Crystal; Symmetry; System; expt.; Method; Remark; Result
Cs2NpBr4Cl2; C2/m, monoclinic; -; -; r2SCAN+U; -; "mean Bader charge (Cs) 0.88 e; mean Bader charge (Np) 2.23 e; mean Bader charge (Br) -0.66 e; mean Bader charge (Cl) -0.68 e"
beta-strontium carbodiimide; -; -; -; r2SCAN meta-GGA; -; "rms displacement along one axis at 0 K (Sr) 0.044 Å; rms displacement along one axis at 0 K (C) 0.060 Å; rms displacement along one axis at 0 K (N) 0.068 Å"
TiCu2Al; P63/mmc, hexagonal; -; -; SevenNet-0 (machine-learned potential); -; lowest optical phonon at the zone centre (negative if imaginary) 81.92 cm⁻¹
Mg2ZnSnF8; Cmmm; -; -; r2SCAN meta-GGA; has imaginary modes; "most imaginary phonon frequency -84 cm-1; highest phonon frequency 574 cm-1; highest longitudinal phonon frequency at gamma 574 cm-1"
Ca3MgPt8; R3m, rhombohedral; -; -; r2SCAN meta-GGA; -; "field gradient Vzz (Mg) -0.09 ×10²¹ V/m²; field gradient's asymmetry (Mg) 0.00; quadrupole coupling size (Mg) 0.454 MHz; highest NQR line (Mg) 0.136 MHz"
wurtz-stannite CZSiS; -; -; volume = 18.26 Å³/atom (296 K, diffraction); r2SCAN meta-GGA; -; volume 17.9 Å³ per atom
Mn3CrTe4; P-3m1, trigonal; -; -; r2SCAN meta-GGA; -; density 6.28 g/cm³
thorium chloride; I41/amd, tetragonal; -; formation enthalpy = -285 kcal/mol, or -2.47 eV/atom (298 K); r2SCAN meta-GGA; -; formation energy -2.51 eV per atom
Mo2Fe3Si; P63/mmc; -; -; r2SCAN meta-GGA; -; states at the Fermi level 0.50 per eV per atom
Zr4Co2Al5; P2/m, monoclinic; -; -; r2SCAN meta-GGA; -; "states at the Fermi level per eV per atom of its element (Zr 4d) 0.57; states at the Fermi level per eV per atom of its element (Co 3d) 0.37; states at the Fermi level per eV per atom of its element (Al 3p) 0.28"
Fm-3m Al(111)/I-43d Bi4Si3O12(100) stack, lattice match 3; -; -; -; r2SCAN+rVV10 with HSE06 band edges; this method failed a lab check: a barrier's change between two metals on one substrate; "electron barrier 2.05 eV; hole barrier 2.79 eV"
MgCdO2; I-42d; -; -; r2SCAN meta-GGA; -; "powder d 5.64 pm/V; largest d with pump and harmonic polarised alike 7.71 pm/V; Miller ratio 0.237 pm/V"
Sc2RuZn; P4/mmm, tetragonal; -; -; r2SCAN meta-GGA; -; "plasma frequency 5.28 eV; rms Fermi velocity 5.71 ×10⁵ m/s; resistivity times mean free path 10.4 ×10⁻¹⁶ Ω m²; lowest plasma frequency 5.01 eV; highest plasma frequency 5.79 eV; resistivity times mean free path along best axis 8.94 ×10⁻¹⁶ Ω m²"
Mg2Zn4S5Te; P3; -; -; HSE06 hybrid DFT; -; calculated band gap 3.31 eV
CsSrAsBr6; P312, trigonal; -; -; r2SCAN+rVV10; -; volume 40.8 Å³ per atom
Ti2MoAl3; Cmmm, orthorhombic; -; -; r2SCAN meta-GGA; -; mean interband ε2 from 800 to 2500 nm 36
α-aluminum(III) oxide; R-3c, rhombohedral; (Si_Al–H_i) defect complex; -; HSE06 hybrid DFT; Si_Al–H_i(-2) has rearranged away from the named sites; net spin moment (charge -2) 0 μB
LiBaMnO3; Cmcm; at 300 K; -; r2SCAN+U; -; "lattice thermal conductivity within one 100 nm grain (a) 2.2 W/(m K); lattice thermal conductivity within one 100 nm grain (b) 1.6 W/(m K); lattice thermal conductivity within one 100 nm grain (c) 4.3 W/(m K)"
a-As–Te (44 at.% As and 56 at.% Te); -; -; -; a learned potential; -; "density 5.399 g/cm³; number density 31.138 atoms/nm³; mean coordination 2.607"
Cd2GeTe4; I-4, tetragonal; (100)-oriented surface; -; r2SCAN meta-GGA; -; surface ionization energy 5.01 eV
manganese(II) borohydride; I41/acd, tetragonal; -; -; r2SCAN shifted to the HSE06 gap; -; "onset of direct absorption at 1 per μm 5.53 eV; calculated onset above band gap 0.17 eV; onset of direct absorption at 10 per μm 5.74 eV; direct absorption at 589 nm 0.00 per μm; efficiency of an ideal solar cell 0.5 μm thick by direct absorption 0.0 %"
BaGe6N8; Imm2; -; -; r2SCAN meta-GGA; -; hydrostatic bulk modulus 130 GPa
V2Te9; C2/c; -; -; DFT-LDA; doubtful: the gap is so narrow that the bands may be crossed or inverted; calculated smallest direct gap 0.159 eV
Zr4NbNi4P4; I4/m, tetragonal; -; -; r2SCAN meta-GGA; -; bulk modulus 187 GPa
TiF; R-3m; -; -; r2SCAN+D3(BJ); without LO-TO splitting; highest zone-center phonon 541 cm⁻¹
Tb4Si2O7S3; I41/amd, tetragonal; -; -; HSE06 hybrid DFT; 4f levels left out; calculated least direct gap 3.61 eV
C16H22ORu; P-1, triclinic; Mössbauer signal from 99Ru nuclei; -; r2SCAN+rVV10; -; "isomer shift against Ru metal (Ru) -0.33 mm/s; quadrupole coupling (Ru) -0.76 mm/s; field gradient Vzz (Ru) -9.81 ×10²¹ V/m²; field gradient's asymmetry (Ru) 0.77"
FeCH3PO3·H2O; P21, monoclinic; -; -; r2SCAN+rVV10; -; magnetic moment 0.00 μB per atom
Na5Pr4Ge4O16F; I-4, tetragonal; -; -; r2SCAN meta-GGA; -; hole mass (along c) 4.8 m_e
a-Ge–Sb–Te–Se (31 at.% Ge, 7 at.% Sb, 32 at.% Te and 30 at.% Se); -; -; -; r2SCAN+rVV10; a learned potential made the glass; density 5.02 g/cm³
TlHCl2; I4/mcm, tetragonal; -; -; r2SCAN+rVV10; -; "mean Bader basin volume (Tl) 29.5 Å³; mean Bader basin volume (H) 2.8 Å³; mean Bader basin volume (Cl) 31.2 Å³"
SrAu2F8; I422; -; -; HSE06 hybrid DFT; -; "calculated least direct gap 4.40 eV; calculated band gap with spin-orbit coupling 4.32 eV; calculated least direct gap with spin-orbit coupling 4.34 eV"